DFT results

C16H20MnN10O4S2 [P-1, triclinic] by r2SCAN+rVV10 -> 2p orbital population per N atom (occupied states) 3.6, occupied N 2p band center relative to the valence band maximum -5.67 eV, 1s orbital population per H atom (occupied states) 0.5, occupied H 1s band center relative to the valence band maximum -7.78 eV, 3p orbital population per S atom (occupied states) 4.3, occupied S 3p band center relative to the valence band maximum -2.83 eV
Rb2TcBr4Cl2 [I4/mmm] by r2SCAN+rVV10 -> energy offset ΔE to the next same-spin valence band 0.00 eV
Lu6IrBr10 [P-1, triclinic] by r2SCAN+rVV10 -> effective mass of electrons 3.20 m0
Ba2AgCuAs2 [P-6m2, hexagonal] by PBEsol+D3(BJ) -> mean density of states in a window of roughly ±0.2 eV centred on E_F 0.073 states/eV per atom
CsRb2Mn3Cl9 [R-3m, rhombohedral] by r2SCAN+U+rVV10 -> average Cs Bader charge 0.88 e, average Rb Bader charge 0.89 e, average Mn Bader charge 1.44 e, average Cl Bader charge -0.78 e
Mg2ScPd2 [C2/m, monoclinic], -0.8% [001] uniaxial strain by HSE06 -> volume 18 Å3/atom
Zr3Rh5 [Cmcm, orthorhombic] by r2SCAN -> average Bader volume of Zr 12.7 Å³, average Bader volume of Rh 18.7 Å³
BaGa2Bi2 [I4/mmm, tetragonal] by r2SCAN+rVV10 -> density of states at the Fermi level 0.30 per eV per atom
La10Se19 [P4_2/n, tetragonal] by r2SCAN+rVV10 -> splitting of the top two valence bands 0.00 eV
Y3Sc3AsTe5 [Cm] by PET-MAD-S 1.6 (machine-learned potential) -> ΔH_f -1.5 eV per atom
Sc2Ru5GaSi2 [P4/mbm, tetragonal] by r2SCAN -> Sc-3d N(E_F) per eV per Sc atom 0.32, Ru-4d N(E_F) per eV per Ru atom 0.95, Ga-4s N(E_F) per eV per Ga atom 0.013, Ga-4p N(E_F) per eV per Ga atom 0.17, Si-3p N(E_F) per eV per Si atom 0.11
hambergite (Be2(BO3)(OH)) by HSE06 -> ε_inf 2.50, index of refraction 1.58, linear birefringence 0.074, reflectance in the transparent region below the gap 0.051, electronic dipole polarizability 5.22 Å³ per formula unit [experiment: refractive index = 1.59 (hambergite, at 589 nm, mean refractive index), size of the birefringence = 0.072 (hambergite, single crystal, at 589 nm)]
AgSn2As3 [Cc, monoclinic] by HSE06 -> theoretical band gap E_g 0.0 eV
Si2Te3S [Cm, monoclinic] by r2SCAN+rVV10 shifted to the HSE06 gap -> long-wavelength limit of the optical refractive index n_∞ 2.57, ε_inf 6.59, refractive index at 589 nm 2.88, double refraction at long wavelengths 0.416, birefringence Δn at 589 nm 0.553, direct optical absorption onset E_onset at 1 μm⁻¹ 2.06 eV
CaMgSe2 [R-3m, rhombohedral] by r2SCAN -> √⟨u_c²⟩ of Ca at 298 K 0.099 angstrom, rms thermal displacement of Ca atoms normal to the c axis at 298 K 0.094 angstrom, √⟨u_c²⟩ of Mg at 298 K 0.109 angstrom, rms thermal displacement of Mg atoms normal to the c axis at 298 K 0.111 angstrom, √⟨u_c²⟩ of Se at 298 K 0.088 angstrom, rms thermal displacement of Se atoms normal to the c axis at 298 K 0.089 angstrom
CdZnSn2N4(210) slab [Pc, monoclinic] by r2SCAN+rVV10 (remark: may be polar) -> specific surface energy 1.4 J m-2
AgCdInS3 [Cm, monoclinic], Cd on the In site (CdIn), at the allowed chemical potentials that minimize its formation energy by r2SCAN+rVV10 with HSE06 band edges (remark: further charges may be stable) -> ΔH_f (E_F = E_VBM + E_g/2) 0.35 eV
Li3TlTiS4 [P-43m, cubic], Li-site Co (CoLi) by HSE06 (remark: further charges may be stable) -> (+/0) level relative to the valence band maximum 2.08 eV, donor ionization energy (+/0) 1.52 eV
CaV3O5 [Cmcm, orthorhombic] by r2SCAN -> ΔH_f -2.7 eV per atom
Fe3Ni12Ge [P4/mmm, tetragonal] by r2SCAN -> net magnetic moment μ 1.1 μ_B/atom
RbBiCr4O14 [P2_1/c, monoclinic], Bi-site Sn (SnBi), chemical potential limit: equilibrium with host decomposition phases by r2SCAN with HSE06 band edges -> ΔE_f(q = 0) with the Fermi energy at the VBM 1.99 eV, ΔE_f(q = -1) with the Fermi energy at the VBM 4.80 eV
La2PBr2 [C2/m, monoclinic] by HISS -> theoretical band gap E_g 0.0 eV
La3GeP [Pmmn, orthorhombic] by r2SCAN+rVV10 -> average Bader volume of La 26.1 Å³, average Bader volume of Ge 38.2 Å³, average Bader volume of P 30.8 Å³
Ca4IrZn3 [Pmm2, orthorhombic] by r2SCAN -> density of states at the Fermi level 0.58 per eV per atom
HgInAsSe [R3m, rhombohedral] by r2SCAN+rVV10 with HSE06 band edges -> p-type doping limit above the VBM 0.76 eV, depth of the n-type pinning level below E_C -0.61 eV
Rb2TiBr6 [I4/m, tetragonal] by r2SCAN -> volume 33 Å3/atom
SrMn(SO4)2 [R-3, rhombohedral] by r2SCAN+U -> bulk modulus 64 GPa
Ba2InGa4Ge3 [P-4m2, tetragonal] by r2SCAN -> mean imaginary part of the interband dielectric function from 800 to 2500 nm 34
Ba2BiCoO6 [I4/mmm, tetragonal] by r2SCAN+U -> volume 14 Å3/atom
half-Heusler TiCoSn by r2SCAN+rVV10, corrected for spin-orbit coupling -> ΔH_f -0.3 eV per atom
GeO2 [P4_2/mnm, tetragonal], temperature: 300, grain: 20 by Boltzmann equation in PET-MAD, on a structure that the potential relaxed and DFT didn't -> MLIP-BTE fraction of phonon thermal conductivity arising from intermode tunneling at room temperature 0.69 %, 4-phonon scattering normalised by total scattering for heat-transporting modes at room temperature (phonon Boltzmann equation, MLFF) 2.8 %, MLIP-BTE mean free path Λ_50 at 50% thermal conductivity accumulation at room temperature 53.6 nm, lattice thermal conductivity along the a axis at room temperature from the Boltzmann transport equation with a machine learning interatomic potential 37.14 W m-1 K-1, MLIP-BTE κ_l ∥ b at room temperature 37.14 W m-1 K-1, c-axis phonon thermal conductivity κ_ph at room temperature (Boltzmann transport equation, MLFF) 58.27 W m-1 K-1 [experiment: GeO2 (P42/mnm): thermal conductivity = 52.9 W/(m K) (film, 1100 nm, along c, 300 K, time-domain thermoreflectance)]
MnNb2S6 [C2/m], at 600 K by r2SCAN+rVV10 -> frequency at 50% cumulative lattice thermal conductivity for 100 nm grains 76 1/cm, frequency at 90% cumulative lattice thermal conductivity for 100 nm grains 196 1/cm